Computed values

r²SCAN gives Co2LaSiC (space group Cmcm, No. 63) an energy above the convex hull of 76 meV per atom, a cohesive energy of 5.51 eV/atom, a DOS at the Fermi level of 0.34 per eV per atom, a Sommerfeld constant without mass enhancement of 4.00 mJ/(mol K²) and a mass density of 6.93 g/cm^3.
r²SCAN predicts that InNi6Te2 (space group I4mm, No. 107) has an energy above the convex hull of 38 meV per atom, a cohesive energy of 3.99 eV/atom, a DOS at the Fermi level of 0.53 per eV per atom, a Sommerfeld constant without mass enhancement of 11.25 mJ/(mol K²), a mass density of 8.81 g/cm^3 and a ΔHf (incl. SOC) of -0.109 eV/atom.
r²SCAN predicts that CoMn3B4 (space group Pm, No. 6) has an energy above the convex hull of 38 meV per atom, a cohesive energy of 5.28 eV/atom, a DOS at the Fermi level of 0.32 per eV per atom, a Sommerfeld constant without mass enhancement of 5.92 mJ/(mol K²) and a mass density of 6.79 g/cm^3.
r²SCAN gives CdBeGe2As4 (space group I-4, No. 82) a 50 K vibrational entropy of 29.6 J/(mol K), a 100 K vibrational entropy of 85.6 J/(mol K), a 200 K vibrational entropy of 181.6 J/(mol K), a 298 K vibrational entropy of 251.2 J/(mol K), a 600 K vibrational entropy of 383.2 J/(mol K) and a 1000 K vibrational entropy of 483.2 J/(mol K).
r²SCAN gives Y2Ba3F12 (space group P4/mbm, No. 127) a heat capacity at 50 K and constant volume of 97 J/(mol K), a heat capacity at 100 K and constant volume of 214 J/(mol K), a heat capacity at 200 K and constant volume of 337 J/(mol K), a heat capacity at 298 K and constant volume of 379 J/(mol K), a heat capacity at 600 K and constant volume of 411 J/(mol K) and a heat capacity at 1000 K and constant volume of 420 J/(mol K).
r²SCAN gives Hf4YN6 (space group Cmcm, No. 63) an energy above the convex hull of 0.0 meV per atom, a cohesive energy of 7.27 eV/atom, a DOS at the Fermi level of 0.10 per eV per atom, a Sommerfeld constant without mass enhancement of 2.4 mJ/(mol K²), a mass density of 10.79 g/cm^3 and a ΔHf (incl. SOC) of -1.965 eV/atom.
r²SCAN gives BaMnAsF (space group P4/nmm) a 50 K vibrational entropy of 15.2 J/(mol K), a 100 K vibrational entropy of 48.0 J/(mol K), a 200 K vibrational entropy of 102.0 J/(mol K), a 298 K vibrational entropy of 138.8 J/(mol K), a 600 K vibrational entropy of 206.4 J/(mol K) and a 1000 K vibrational entropy of 256.8 J/(mol K).
r²SCAN, harmonic, at constant volume predicts that KVO3 (space group Pbcm) has an isochoric heat capacity at 298 K from r2SCAN harmonic lattice dynamics of 95.5 J/(mol K).
harmonic phonons in HSE06 (as a correction to r²SCAN's) gives Cu2O (space group C2/m, No. 12) (element: Cu) an ω_upper/ω_lower of the lowest phonon gap (HSE06, 1 if none) of 1.3, a harmonic ZPVE at the HSE06 level of 48.6 meV per atom, a vibrational entropy at 298 K (HSE06) of 89.7 J/(mol K), a HSE06 harmonic constant-volume heat capacity CV at 298 K of 62.7 J/(mol K), a mean vibration frequency ⟨ω⟩ of copper atoms at the HSE06 level of 153 1/cm and a HSE06-calculated mean force constant of the copper sublattice of 147 N/m. In the lab, Cu2O (Pn-3m) shows a heat capacity of 63.6 J/(mol K) (298.15 K, evaluated compilation). In the lab, Cu2O (cuprite, Pn-3m) shows a standard entropy of 22.08 cal/(mol K) (298 K).
r²SCAN predicts that La2Ni4InGa3 (space group P-4m2) has an energy above the convex hull of 34 meV per atom, a cohesive energy of 4.26 eV/atom, a DOS at the Fermi level of 0.69 per eV per atom, a Sommerfeld constant without mass enhancement of 16.3 mJ/(mol K²) and a mass density of 7.68 g/cm^3.
r²SCAN predicts that ordered Ta0.5Nb0.5 (space group P21/m, No. 11) has an energy above the convex hull of 3 meV per atom, a cohesive energy of 7.20 eV/atom, a DOS at the Fermi level of 1.30 per eV per atom, a Sommerfeld constant without mass enhancement of 3.06 mJ/(mol K²), a mass density of 12.6 g/cm^3 and a ΔHf (incl. SOC) of -0.006 eV/atom. As measured, Ta0.5Nb0.5 (alloy, Im-3m) has a Sommerfeld coefficient of 6.53 mJ/(mol K²).
r²SCAN gives RhSr3LiO6 (space group R-3c, No. 167) an energy above the convex hull of 0.0 meV per atom, a cohesive energy of 4.98 eV/atom, a DOS at the Fermi level of 0.20 per eV per atom, a Sommerfeld constant without mass enhancement of 5.3 mJ/(mol K²) and a mass density of 5.27 g/cm^3.
r²SCAN gives BiCuZrS4 (space group Imma) a heat capacity at 50 K and constant volume of 50.4 J/(mol K), a heat capacity at 100 K and constant volume of 104.3 J/(mol K), a heat capacity at 200 K and constant volume of 149.1 J/(mol K), a heat capacity at 298 K and constant volume of 161.7 J/(mol K), a heat capacity at 600 K and constant volume of 171.5 J/(mol K) and a heat capacity at 1000 K and constant volume of 173.6 J/(mol K).
PBEsol+DMFT gives Co4AgNb (space group F-43m, No. 216) (on the lattice of NbAgCu4) a γ of 55.362 mJ/(mol K²).
r²SCAN+rVV10 predicts that NpCmPo6 (space group Amm2) has a cohesive energy of 3.75 eV/atom, a DOS at the Fermi level of 0.29 per eV per atom, a Sommerfeld constant without mass enhancement of 0.83 ×10⁻⁴ k_B/K per atom, a mass density of 10.62 g/cm^3, a total moment μ_tot of 3.85 μB per formula unit and a ΔHf (incl. SOC) of -0.676 eV/atom.
PET-OMAD-S (machine-learned potential) gives PdHfSi (space group Pnma, No. 62) a minimum optical phonon frequency ω_min at the Γ point (imaginary modes negative) of 104.5 1/cm, a mean linear expansion coefficient α at 300 K of 8.883 ppm/°C, a Grüneisen γ(300 K) of 1.842, a heat capacity at 300 K under constant pressure of 69.21 J/(mol K) and an entropy at 298.15 K of 91.08 J/(mol K).